First-principles data

Ca2AuSn intermetallic [P4/mmm, #123] | r²SCAN | Fermi-level DOS projected onto Ca 3d orbitals (per eV per Ca atom) 0.37 | Fermi-level DOS projected onto Au 5d orbitals (per eV per Au atom) 0.035 | Fermi-level DOS projected onto Sn 5s orbitals (per eV per Sn atom) 0.045 | Fermi-level DOS projected onto Sn 5p orbitals (per eV per Sn atom) 0.40
Al5Be20CoCr2Ni2 [I-4m2, #119] | r²SCAN | E_f -0.24 eV per atom
AgAlGe2La [I-4m2, #119] | PET-OMat-S (machine-learned potential) | Voigt–Reuss–Hill shear modulus 25.31 GPa | E_VRH 68.25 GPa | stiffness matrix element C11 126.5 GPa | stiffness matrix element C12 48.86 GPa | stiffness matrix element C13 57.36 GPa | stiffness matrix element C33 98.31 GPa
cubic ZnS (110) covered by rhombohedral Sb (0001) | r2SCAN+rVV10 with HSE06 band edges (remark: this method failed a lab check: a barrier's change between two metals on one substrate) | electron barrier height 1.47 eV | hole barrier height 1.93 eV
rubidium vanadium fluoride Rb4V3F10 [I4/mmm, #139] | HSE | calculated direct gap Eg^dir 3.62 eV
BaMg4Sn2 [P42/mnm] | Eliashberg theory (on r2SCAN's linear response, with PBEsol's spin-orbit correction) | electronic heat capacity coefficient calculated with r2SCAN, after any correction for spin-orbit interaction 11.57 mJ/(mol K²) | anisotropic Eliashberg Tc with the r2SCAN functional (incl. SOC correction, if any) 1.7 K | λe-ph 0.56 | isotropic Eliashberg Tc 1.5 K | London magnetic penetration depth of the defect-free crystal (r2SCAN plus any SOC correction) 88 nm | clean-limit coherence length (r2SCAN, with any SOC correction) 248 nm
Si2Te [P2/c, #13], temperature: 300 | r2SCAN+rVV10 | r2SCAN BTE 4ph share of heat-carrying phonon scattering at T = 300 K 13.0 % | phonon mean free path at 50% cumulative lattice thermal conductivity at 300 K (BTE, r2SCAN) 25.4 nm
SrCaAlGa [F-43m] | HSEsol | lowest optical phonon frequency at Γ (imaginary shown as negative) 76.22 cm⁻¹
wolframite-type iron tungstate | optB86b-vdW | spin moment per Fe atom 3.27 μ_B; vs expt.: ordered moment = 4.75 μB (for Fe, at 30 K, by neutron diffraction, on a powder)
α-Al2O3 [R-3c], Hf on Al's site next to La on Al's site | r²SCAN (remark: Hf_Al–La_Al(+3) may not be converged) | complex binding energy (Hf_Al^{•} + La_Al^{••} ⇌ (Hf_Al–La_Al)^{•••}, energy released on pairing) -0.31 eV
Sr4Bi2O [I4/mmm], O vacancy | r2SCAN+rVV10 with HSE06 band edges (remark: further charges may be stable; By its imaginary polar vibration the perfect crystal would distort at 0 K, and these numbers are for the undistorted form) | 0–0 transition energy for hole capture starting from charge state 0 1.12 eV | E_rel (h⁺ capture at q = 0) 0.27 eV | average vibrational quantum for hole capture by a center of charge 0 18 meV | HR factor S, lower limit (h⁺ capture, charge state 0) 15.5 | ΔEb (classical, nonradiative hole capture, q = 0) 0.66 eV | vertical emission energy for radiative hole capture by the 0 state 0.85 eV
Y4Sn2Ge [C2/m] | r²SCAN | worst-axis resistivity scaling figure of merit ρ0 × λ 51.0 ×10⁻¹⁶ Ω m² | spin polarization of the current 55 %